DFT results

When a vacant O site in GeTa2O6 (Cc) (Wyckoff position 4a (0.42, 0.42, 0.08)) is calculated with r2SCAN with HSE06 band edges, the ZPL energy for hole capture by the +1 charge state is 2.10 eV, the reorganization energy for hole capture by the q = +1 defect is 1.37 eV, the mean phonon energy ħω for hole capture at q = +1 is 39 meV, the classical hole capture barrier (q = +1) is 0.10 eV, the PL peak position for radiative hole capture by the +1 charge state is 0.73 eV and the photoluminescence linewidth at 300 K for recombination of a valence-band hole with the defect in charge state +1 is 0.68 eV.
We ran r²SCAN on WMoB4 (Pmmn) and found that its bulk modulus K is 309 GPa.
We ran r²SCAN on Ag2In2TeS3 (C2) and found that its a-axis lattice thermal conductivity at 300 K (r2SCAN, phonon BTE) is 0.71 W/m·K, its κ_lat,b (300 K, BTE, r2SCAN) is 0.69 W/m·K, its c-axis phonon thermal conductivity κph at T = 300 K (Boltzmann transport equation, r²SCAN meta-GGA) is 0.88 W/m·K, its phonon MFP at 50% of cumulative κL at 300 K from the Boltzmann transport equation with r2SCAN is 23.9 nm, its mean κ_lat at 300 K with no phonon–isotope scattering (r2SCAN phonon BTE) is 0.78 W/m·K and its four-phonon scattering fraction for heat-carrying modes at 300 K from the Boltzmann transport equation with r2SCAN is 30.0 %.
We ran r2SCAN+rVV10 on diiron silicide (Fe2Si) (P-3m1) and found that its magnetic moment per atom is 0.00 Bohr magnetons per atom.
We ran r2SCAN shifted to the HSE06 gap on LiPa2UO8 (F222) and found that its refractive index for 589 nm light polarised parallel to the a-axis is 2.27, its refractive index at 589 nm for light polarized along b is 2.21 and its real part of the refractive index for E ∥ c at 589 nm is 2.23.
We ran PBEsol on body-centered cubic tin (under 4.5 GPa pressure) and found that its atomic volume is 24.2 Å³/atom. Measurements on Sn (I41/amd) at ambient pressure find a volume of 27.06 Å³/atom (298 K, diffraction).
We ran r²SCAN on Cu2SnSb (P-6m2) and found that its length of lattice vector a is 4.171 angstrom, its c lattice constant is 5.050 angstrom, its ρ is 8.024 g/cm³, its average nearest-neighbor distance is 2.617 angstrom and its average distance between Sb and its 6 nearest neighbours is 2.717 angstrom.
When a (10-1)-oriented Cs2PaF7 surface (C2/c) (top layer F, then Cs, from the bulk band edges) is calculated with r²SCAN, the valence band maximum below the vacuum level is 7.66 eV.